Compound  Space group  Case  Theory  Remark  Result  experiment
Ac3 Pb1 Te2  Immm, orthorhombic  -  r2SCAN+rVV10  -  mean energy of the filled actinium 5f states measured from the Fermi level -3.01 eV; Te 5s orbital occupancy per atom 1.6; mean energy of the filled tellurium 5s states measured from the Fermi level -12.14 eV; Te 5p orbital occupancy per atom 4.4; mean energy of the filled tellurium 5p states measured from the Fermi level -3.93 eV  -
Au1 La2 Pd2  Cmmm, orthorhombic  -  DFT (r2SCAN)  -  absorption cross section per particle volume (C$_{abs}$/V) for a small sphere immersed in water, 400 to 700 nm 19 μm²/μm³; absorption cross section per particle volume (C$_{abs}$/V) for a small sphere immersed in water, 700 to 1350 nm 8.3 μm²/μm³  -
1T-TiS$_2$  -  -  HSE06+D3(BJ)  -  mean atomic volume 17.9 Å^3/atom  volume = 19.14 Å³/atom (diffraction)
Al1 Ca2 O5 V1  Cm, monoclinic  -  hybrid DFT (HSE06)  -  magnitude of the largest V magnetic moment within atomic spheres 1.47 Bohr magnetons  -
Ag$_2$O$_3$(010)/InP(110)  -  -  r2SCAN+rVV10  -  work of interfacial separation 4.30 J m-2; shortest interatomic distance across the interface 1.51 Å; interface dipole potential 0.78 eV  -
Ni3 Pt1 Si4  P2$_1$/m, monoclinic  isolated P impurity  DFT (r2SCAN)  it replaces Si  solution energy E$_{sol}$ at solute saturation 0.54 eV; volume change 0.1 Å³ per solute atom  -
At3 Fe1 O9  P6$_3$, hexagonal  -  DFT (r2SCAN)  -  ΔE$_f$ -0.58 eV atom⁻¹  -
O3 Te1  Pnma, orthorhombic  -  DFT (r2SCAN)  -  DOS effective mass m$_d$* of the conduction band 0.65 m_e; N$_c$ at 300 K 1.3e+19 per cm³; energy of the next conduction band above the lowest one 1.90 eV; effective hole mass 3.1 m_e; m*$_{DOS}$,h 6.0 m_e; N$_v$ at 300 K 3.7e+20 per cm³  -